First-principles data

AgCrF$_6$Zn (P$\bar{3}$1c)
functional: HSE06
calculated E$_{gap}$: 4.64 eV

orthorhombic FeLuO$_3$ (Pnma)
functional: r2SCAN0
calculated E$_{gap}$: 5.21 eV
measured: optical gap 2.06 eV (orthorhombic perovskite, powder, UV-visible absorbance)

BaMgO$_6$Te$_2$ (Pnma)
functional: DD-RSH-CAM with spin-orbit coupling
calculated E$_{gap}$: 6.35 eV

Cs$_5$O$_4$Sc (Pmmn)
functional: HSE06
calculated E$_{gap}$: 2.94 eV

AsCdI$_3$Zn$_2$ (Pm)
functional: HSE06
calculated E$_{gap}$: 2.33 eV

Rb2NaAl3F12 (P21/m)
functional: HSE06
calculated E$_{gap}$: 9.35 eV

IrO$_4$Ti (Pc), without spin polarization
functional: r²SCAN
calculated E$_{gap}$: 0.00 eV

Ga$_7$InN$_8$ (P3m1)
functional: HSE06
calculated E$_{gap}$: 1.19 eV

HfIr$_6$Y$_5$ (Cmmm)
functional: r²SCAN
calculated E$_{gap}$: 0.00 eV

wolframite-type iron orthovanadate
functional: HSE06
calculated E$_{gap}$: 2.80 eV
measured: FeVO4 (phase I, P-1): band gap 2.1 eV

TaNbVO6 (P-31c)
functional: HSE06
calculated E$_{gap}$: 1.50 eV

At$_2$HPr (R3m)
functional: HSE06
remark: 4f levels left out
calculated E$_{gap}$: 3.20 eV

S$_2$Sb$_2$Se (R$\bar{3}$m), (0001)-plane biaxial strain: -0.75%
functional: PBE0-1/3
calculated E$_{gap}$: 1.91 eV
measured: S2Sb2Se (alloy, Pnma): band gap 1.42 eV (film, optical transmission)

MoNbS$_6$Ta (Cm)
functional: rev-vdW-DF2
calculated E$_{gap}$: 0.00 eV

Cu$_2$In$_2$Pt$_2$TiZr (P$\bar{4}$m2)
functional: WC
calculated E$_{gap}$: 0.00 eV

Cs2UBr4F2 (C2/m)
functional: HSE06
calculated E$_{gap}$: 3.47 eV

monoclinic AgCNS, [100]–[010] shear strain: +2.25%
functional: HSE06
calculated E$_{gap}$: 3.53 eV
measured: AgCNS (C2/c): band gap 3.4 eV (powder, nanostructure, diffuse reflectance)

Mn$_4$N$_3$Zn (P6$_3$/mmc)
functional: HSE06
calculated E$_{gap}$: 0.00 eV

AlLi$_2$Pt (F$\bar{4}$3m)
functional: PBEsol
calculated E$_{gap}$: 0.00 eV

Ba2CdB2O6 (R-3m), on the lattice of Ba2MgB2O6
functional: HSE06
calculated E$_{gap}$: 5.57 eV

CaAg2GeS4 (I222), -0.75% uniaxial strain along [100]
functional: PBEsol
remark: doubtful: the gap is so narrow that the bands may be crossed or inverted
calculated E$_{gap}$: 0.10 eV

Ga$_4$HNb$_6$ (Pm)
functional: r²SCAN
calculated E$_{gap}$: 0.00 eV

Cu2P (Fm-3m)
functional: HSEsol
calculated E$_{gap}$: 0.00 eV

CeS$_6$Sb$_2$Tl$_3$ (C2/m)
functional: HSE06
calculated E$_{gap}$: 1.29 eV